Calculated properties

Measurements on unstrained Mg2Si (Fm-3m) find a bulk modulus of 55 GPa. Within GGA-PBEsol, Mg2Si [Fm-3m] (+3% uniaxial strain along [001]) is found to have an incompressibility of 52 GPa.
Within GGA-PBEsol, L12 CuPt₃ [Pm3̄m, no. 221] is found to have an incompressibility of 261 GPa.
In experiments on Rb (Im-3m), the bulk modulus is 2.6 GPa (cubic, 298 K). Within r2SCAN meta-GGA, bcc Rb is found to have an incompressibility of 3 GPa.
In experiments on In (I4/mmm), the bulk modulus is 41 GPa (298 K). Within PBE+D3(BJ), bct In is found to have an incompressibility of 42 GPa.
Within r2SCAN meta-GGA, tetragonal PbBrF [P4/nmm, no. 129] is found to have an incompressibility of 38 GPa.
Ti2N2ClF [P21/m] was studied in r2SCAN+rVV10, where its incompressibility equals 54 GPa.
Measurements on unstrained ZnSe (F-43m) find a bulk modulus of 62.4 GPa. zinc-blende ZnSe [F4̄3m, no. 216] (biaxial ε∥ = +2%, (001) plane) was studied in GGA-PBEsol, where its incompressibility equals 61 GPa.
Within r2SCAN meta-GGA, Heusler YPd₂Pb [Fm3̄m, no. 225] is found to have an incompressibility of 106 GPa.
Within PET-OMAD-S (machine-learned potential), antiperovskite Ni₃InN is found to have an incompressibility of 194 GPa.
Within PET-OMAD-S (machine-learned potential), cubic ZrNi₂Al [Fm3̄m, no. 225] is found to have an incompressibility of 152 GPa.
orthorhombic WIrBeB₃ [Pmc2₁, no. 26] was studied in r2SCAN meta-GGA, where its incompressibility equals 269 GPa.
Within GGA-PBEsol, rhombohedral NaInSe₂ [R3̄m, no. 166] (biaxial ε∥ = -3.6%, (0001) plane) is found to have an incompressibility of 53 GPa.
rhombohedral BaSiF₆ [R3̄m, no. 166] was studied in GGA-PBEsol, where its incompressibility equals 61 GPa.
Within r2SCAN+rVV10, orthorhombic Cs₂LiAgPo₂ [Pmma, no. 51] is found to have an incompressibility of 20 GPa.
Within GGA-PBEsol, trigonal Al₂GaN₃ [P3̄m1, no. 164] is found to have an incompressibility of 253 GPa.
Within GGA-PBEsol, CdZnS2 [P-4m2] is found to have an incompressibility of 70 GPa.